Simulation summary

HSE gives Li2Sb(AsF6)F6 (space group R-3, #148) a theoretical energy band gap of 7.9 eV.
r2SCAN+rVV10 shifted to the HSE06 gap predicts that SrPb2SnCl8 (space group Pmmm) has a lowest photon energy with direct absorption coefficient α_dir ≥ 1 μm⁻¹ of 4.66 eV, a theoretical absorption threshold measured from the band-gap energy of 0.73 eV, a lowest photon energy with direct absorption coefficient α_dir ≥ 10 μm⁻¹ of 4.79 eV, a direct-transition absorption coefficient α(589 nm) of 0.00 per μm and a photovoltaic efficiency limit of a 0.5 μm film from direct optical transitions of 0.0 %.
r²SCAN gives Lu2Ti2O7 (space group C2/m, #12) an electron effective mass at 28° from the a axis of 3.5 m₀, an effective electron mass at 28° to the ab-plane normal of 9.5 m₀ and an effective mass of electrons along the crystallographic b axis of 14 m₀.
HSE06 + SOC gives holes in K2Na4Be2O5 (space group P42/mnm) (remark: The holes are so heavy that they may hop rather than move in bands, which the calculation assumes) an absolute Seebeck coefficient S(T = 300 K) at doping level N = 1e+18 cm⁻³ of 806 uV/K, an absolute Seebeck coefficient S(T = 300 K) at doping level N = 1e+19 cm⁻³ of 607 uV/K, an absolute Seebeck coefficient S(T = 300 K) at doping level N = 1e+20 cm⁻³ of 408 uV/K and an absolute Seebeck coefficient S(T = 300 K) at doping level N = 1e+21 cm⁻³ of 205 uV/K.
r2SCAN with HSE06 band edges gives a Li dopant on a Cd site in zinc-blende CdS (in the growth regime where the defect forms most readily) (remark: further charges may be stable) a defect formation energy at mid-gap of 0.44 eV.
r2SCAN+rVV10 predicts that C8H18N3OP (space group P-1) has a n(C 2p) per atom summed over filled states of 2.9, a centroid of the occupied C 2p PDOS (E_VBM = 0) of -4.37 eV, a n(H 1s) per atom summed over filled states of 0.6, a centroid of the occupied H 1s PDOS (E_VBM = 0) of -4.81 eV, a n(P 3p) per atom summed over filled states of 1.4 and a centroid of the occupied P 3p PDOS (E_VBM = 0) of -5.89 eV.
r²SCAN gives DyNi2B2 (space group C2/c, #15) an unscreened Drude plasma frequency ħω_p of 3.48 eV, a minimum unscreened plasma energy over polarizations of 2.67 eV, a lowest plasmon energy of 16.89 eV, a −ε′/ε″ (633 nm) of 0.03, a solar energy absorption of an opaque layer of 44 % and a light transmittance τv of a 10 nm layer of 29 %.
r2SCAN+rVV10 predicts that LiSrInAs2 (space group C2/m, #12) has a DOS effective mass md* of the conduction band of 0.12 m₀, an effective DOS Nc (T = 300 K) of 1e+18 cm^-3, an E_CB2 − E_CB1 of 0.92 eV, an effective mass of a hole (m*h) of 0.31 m₀, a m*_DOS,h of 0.66 m₀ and an effective density of states at the valence band edge at 300 K of 1.4e+19 cm^-3.
LC-ωPBE gives SrSnO3 (space group Imma) (+2.25% shear strain between [001] and [100]) a theoretical energy band gap of 9.0 eV. When unstrained SrSnO3 (Pnma) is measured, the band gap is 3.88 eV (powder, optical absorption edge).
r²SCAN gives ZrPdAg (space group P63/mmc) a CIE L* of 72, a colour parameter a* of 4, a b* (CIELAB color) of 8 and a CIELAB chroma of 9.
r2SCAN+U predicts that Mn2Al4Si5O18 (space group Cccm) has a formation energy relative to the convex hull of 11 meV per atom and a volumetric mass density of 2.67 g cm⁻³. Measurements on Mn2Al4Si5O18 (indialite (beryl type), P6/mcc) find a density of 2.706 g/cm³ (298 K, X-ray diffraction).
r²SCAN predicts that the 121Sb Mössbauer parameters of NiSb2O6 (space group P42/mnm, #136) has a Sb Mössbauer isomer shift with respect to InSb of 8.14 mm/s, an eQV_zz(Sb) of 1.98 mm/s, an electric field gradient Vzz at Sb of -4.51 ×10²¹ V/m² and a ηQ(Sb) of 0.20.
r2SCAN+U gives Mn3OF5 (space group C2/m) a B/G of 2.90, a longitudinal wave velocity of 6.01 km/s, a shear sound velocity of 2.92 km/s, an average sound velocity of 3.28 km/s, a Debye temp. of 421 K and a glass limit of κ_lat of 1.2 W m-1 K-1.
r2SCAN + SOC gives AuScSnTe3 (space group P21/m, #11) (remark: The undoped crystal's own electrons and holes change the coefficient by 10 μV/K or more up to 10¹⁹ per cm³ at 600 K and up to 10²⁰ at 900 K, and the second set's often at heavier doping and lower temperature too. Those values hang on the gap, and on giving electrons and holes the same relaxation time. r2SCAN usually makes a gap too narrow. HSE06 gives these bands a gap of 0.54 eV) an intrinsic Seebeck coefficient at 300 K with DOS scattering of -150 uV/K, an intrinsic Seebeck coefficient at 600 K with DOS scattering of 1 uV/K and an intrinsic Seebeck coefficient at 900 K with DOS scattering of 55 uV/K.
r²SCAN gives Hf2Zr4Ru5Pt2 (space group I4/mmm) a formation energy from the elements of -0.8 eV per atom.
HSE predicts that ScInPbBr6 (space group P312, #149) has a cell volume per atom of 38 Å3/atom.
r2SCAN+rVV10 predicts that C6H8Cl2N4S2 (space group P21/c) has a n(S 3p) per atom summed over filled states of 3.7, a centroid of the occupied S 3p PDOS (E_VBM = 0) of -4.42 eV, a n(Cl 3p) per atom summed over filled states of 5.7 and a centroid of the occupied Cl 3p PDOS (E_VBM = 0) of -1.71 eV.
HSE06 + SOC predicts that free carriers (electrons) in TaTe4 (space group P4/mcc, #124) has a maximum PF/τ at 300 K of 0.40 ×10¹⁰ W/(m K² s), a maximum PF/τ at 600 K of 0.84 ×10¹⁰ W/(m K² s) and a maximum PF/τ at 900 K of 1.4 ×10¹⁰ W/(m K² s).
r²SCAN predicts that Ti3CBi (space group Cmcm, #63) has a small-sphere absorption in water over the 400–700 nm range of 14 μm²/μm³ and a small-sphere absorption in water over the 700–1350 nm range of 6.0 μm²/μm³.
r2SCANh gives α-SnS (non-spin-polarized) a theoretical energy band gap of 0.9 eV. In the lab, SnS (orthorhombic, Pnma) shows a band gap of 1.08 eV.
r2SCAN+rVV10 predicts that Na3La2CeS6 (space group C2/m) has a cell volume per atom of 25 Å3/atom.
r2SCAN+U predicts that HfMoO4 (space group C2/m, #12) has a volumetric mass density of 7.72 g cm⁻³ and a formation energy ΔEcp relative to the most competing phases of 56 meV per atom.
r²SCAN gives Pt2Sb (space group Aea2, #41) a real permittivity ε′ at 633 nm of -1.3 and an imaginary part of the dielectric function at 633 nm of 27.
r²SCAN gives LiSr2InB4O10 (space group P21/c, #14) an average electron effective mass of 0.58 m₀.
GGA-PBEsol gives Be2SnZn2Te5 (space group Imm2, #44) a lowest optical-branch frequency at the BZ center (negative for an imaginary mode) of 16.68 cm^-1.
r2SCAN shifted to the HSE06 gap predicts that Cu(HSO4)2 (space group P21/c, #14) has a lowest photon energy with direct absorption coefficient α_dir ≥ 1 μm⁻¹ of 4.24 eV, a theoretical absorption threshold measured from the band-gap energy of 0.10 eV, a lowest photon energy with direct absorption coefficient α_dir ≥ 10 μm⁻¹ of 4.31 eV, a direct-transition absorption coefficient α(589 nm) of 0.00 per μm and a photovoltaic efficiency limit of a 0.5 μm film from direct optical transitions of 0.0 %.
r²SCAN predicts that Ag2HgSiTe2S2 (space group C2, #5) has a cell volume per atom of 26 Å3/atom.
r2SCAN+rVV10 predicts that the F-43m AlAs (110)/P43212 Cu2S (101) interface, fit 2 has an interface separation energy of 1.13 J m-2, a closest atomic contact across the interface of 2.31 Å and an interfacial dipole energy of 0.256 eV.
r²SCAN predicts that Li2CoGeS4 (space group Pc, #7) has a r.m.s. amplitude of vibration of germanium parallel to the a axis at 298 K of 0.095 Å, a root-mean-square displacement of germanium atoms along b at 298 K of 0.094 Å, a root-mean-square displacement of germanium along the c axis at 298 K of 0.096 Å, a r.m.s. amplitude of vibration of sulfur parallel to the a axis at 298 K of 0.108 Å, a root-mean-square displacement of sulfur atoms along b at 298 K of 0.112 Å and a root-mean-square displacement of sulfur along the c axis at 298 K of 0.107 Å.
r2SCAN+rVV10 gives C28H46Ni (space group P-1) an electron m* at 6° relative to [1−10] of 9.9 m₀ and an electron m* at 16° relative to [101] of 27 m₀.
r2SCAN+rVV10 gives Tl3CeSb2S6 (space group C2/m, #12) a saturation magnetic polarisation Js of 0.037 T.
r2SCAN+rVV10 predicts that BaPu2Se4 (space group Cmcm, #63) has a centroid of the occupied Se 4p PDOS (E_VBM = 0) of -2.38 eV.